[r²SCAN+rVV10] GaHf₂SbPo₂ (P4̄m2): magnetic moment per atom = 0.00 Bohr magnetons per atom
[r2SCAN] YB₆ (Pm3̄m): heat of formation = -0.46 eV per atom
[HSE06] GaNaTe₂ (I4/mcm): computed minimum direct energy gap = 1.09 eV
[r2SCAN] MgWO4 (C2): computed band gap = 3.35 eV; vs measured: MgWO4 (P2/c): band gap 4.95 eV (77 K, excitation threshold of thermally stimulated luminescence)
[r2SCAN] NiSr₂Si (C2/m), spin-unpolarized: density = 3.33 g/cm³, cohesive energy (E_coh) = 3.61 eV per atom, Fermi-level density of states = 0.864 per eV per atom
[PBE] zinc-blende SiC, (110) plane strained biaxially by +1%: hole conductivity effective mass (directional harmonic mean) = 0.489 m₀, E_strain = 2.993 meV/atom, mean biaxial stress (tension positive) = 5.281 GPa; vs measured: unstrained SiC (3C, F-43m): hole mass 0.45 m_e
[r2SCAN] HfRb₂F₆ (P3̄m1): computed minimum direct energy gap = 8.20 eV
[r2SCAN] Gd₂PbSe₄ (I4̄2d): density = 7.82 g/cm³, decomposition energy ΔE_d (compound minus competing phases) = 55 meV/atom, cohesive energy (E_coh) = 4.67 eV per atom
[PBEsol] Al₂CS (R3m), (0001) plane strained biaxially by -3%: computed E_g^dir = 1.507 eV
[r2SCAN] AlMgCa (Imma): integrated solar absorptance A_sol of an optically flat surface = 30 %, localised surface plasmon Q factor (−ε_1/ε_2) for 350 nm light = 0.66, reflectance (350 nm) = 55 %, T_vis (daylight, 10 nm thick film) = 33 %, reflectance difference between polarizations at 350 nm = 8 points
[r²SCAN+rVV10] Hg₃Tl₄O₄ (P2/m): density = 10.03 g/cm³, decomposition energy ΔE_d (compound minus competing phases) = 19 meV/atom, cohesive energy (E_coh) = 2.66 eV per atom
[PBE] V2Si (I4/mmm): heat of formation = -0.43 eV per atom
[r2SCAN] Na₂GdO₄ (Pmmm): mean atomic volume = 14.4 Å3/atom
[PBE] Cd₂Ba₂As₂Se (R3̄m): mean atomic volume = 30.6 Å3/atom
[r2SCAN] NiYC (P4₂/mmc): magnetic moment per atom = 0.00 Bohr magnetons per atom
[AM05] Nb2RuC (P63/mmc) (remark: doubtful: it includes the strain energy of another functional's geometry): heat of formation = -0.36 eV per atom
[PBE] Be₁₂V (I4/mmm): density = 2.45 g/cm³, decomposition energy ΔE_d (compound minus competing phases) = -14 meV/atom, cohesive energy (E_coh) = 3.96 eV per atom, Fermi-level density of states = 0.19 per eV per atom; vs measured: density 2.367 g/cm³ (X-ray density)
[PBE] ordered Sc₀.₅In₀.₅N (R3̄m): computed widest DOS gap near the Fermi level E_F = 1.050 eV, computed energy gap between occupied and unoccupied states = 1.050 eV
[EAM (force field)] AlMoWNi (F4̄3m): min. optical phonon freq. at Γ (imag. as negative) = 157.8 cm-1
[phonons alone in PBEsol, at 300 K] D022 TaNi3 (I4/mmm): electron MFP at 300 K = 14.5 nm
[HSE06 defect energies in mass action] WSe2 with 20% MoSe2, doped with 10^20.65 cm⁻³ Nb, grown at 1100 °C with anion share 0.75 and 10^−4 bar of hydrogen, annealed at 550 °C (remark: in holes, at the solubility limit): base-10 logarithm of the doping limit per cm³ = 21.01
[r2SCAN] Tl2SiF6 (F-43m): heat of formation = -2.81 eV per atom
[GLLB-SC] Na2Te (Fm-3m), -0.8% biaxial strain in the (001) plane: average electron effective mass = 0.27 m₀
[r²SCAN+U] MnTcB₂O₆ (R3̄): magnetic moment per atom = 0.20 Bohr magnetons per atom
[r²SCAN+rVV10] TlRh₂P₂ (I4/mmm): density = 8.03 g/cm³, cohesive energy (E_coh) = 4.74 eV per atom, Fermi-level density of states = 0.307 per eV per atom
[AM05] Al₂CoO₄ (Fd3̄m), neutral Al vacancy, 28-atom host supercell (remark: doubtful): computed widest DOS gap near the Fermi level E_F = 0.351 eV; vs measured: Al2CoO4 (Fd-3m): band gap 3.9 eV (powder, nanostructure, diffuse reflectance)
[PBEsol] Heusler InAu₂Sc (1 1 1): surface energy σ = 1.18 J m⁻²
[rev-vdW-DF2] rhombohedral GeSe, two-dimensional crystal, 1-layer-thick film: cleaving energy = 0.50 J m⁻²
[r²SCAN+U] CrF₂ (C2/c): density = 3.58 g/cm³, decomposition energy ΔE_d (compound minus competing phases) = 77 meV/atom; vs measured: CrF2 (monoclinic, P21/c): density 3.79 g/cm³
[r2SCAN] AuLi₃Se₂ (P4₂/mcm): mean atomic volume = 20.1 Å3/atom
[HSE06@PBE] Ga₅InTe₆ (Cm), two-dimensional crystal, 1-layer-thick film: E_vac − E_VBM = 5.31 eV
[LDA] Ir₂AgNi (P4/mmm) (remark: without LO-TO splitting): ω_max(Γ) = 246 cm-1